As measured, NaCrS2 (R-3m, hexagonal axes, Z = 3, powder, synchrotron X-ray diffraction) is found to have a volume of the conventional unit cell of 208.5 Å³.

As measured, Zr2Co (I4/mcm, 12 atoms per cell, diffraction) is found to have a volume of the conventional unit cell of 223.5 Å³.